First-principles data

Q: What does Vashishta (force field) give for 2H-SiC [P6₃mc] (external pressure of 3 GPa)?
A: The mean atomic volume is 10.0 Å3/atom.
In the lab, SiC (P63mc) at ambient pressure shows a volume of 10.34 Å³/atom (diffraction).

Task: estimate the PET-OMAD-S (machine-learned potential) result for K2S [Fm-3m].
Answer: mean atomic volume 32.9 Å3/atom
As measured, it has a volume of 33.65 Å³/atom (diffraction).

Q: What does r2SCAN+rVV10 give for the Ra-Ca-Bi compound RaCa₂Bi₂ [Cmc2₁]?
A: The mean atomic volume is 38.5 Å3/atom.

Task: estimate the r2SCAN+rVV10 result for BiRbCl₂F₂ [P2₁/m].
Answer: mean atomic volume 25.7 Å3/atom

Task: estimate the DFT-r2SCAN result for ZnK₂SiSe₄ [I4̄2m].
Answer: mean atomic volume 25.9 Å3/atom

Task: estimate the DFT-HSE06 result for the thallium cadmium fluoride Tl₂CdF₄ [I4/mmm].
Answer: mean atomic volume 19.6 Å3/atom

Q: What does vdW-DF3-opt2 give for the thorium carbide ThC₂ [I4/mmm]?
A: The mean atomic volume is 15.2 Å3/atom.
When ThC2 (C2/c) is measured, the volume is 14.69 Å³/atom (diffraction).

Q: What does r2SCAN+rVV10 give for BaPo [Fm-3m]?
A: The mean atomic volume is 45.6 Å3/atom.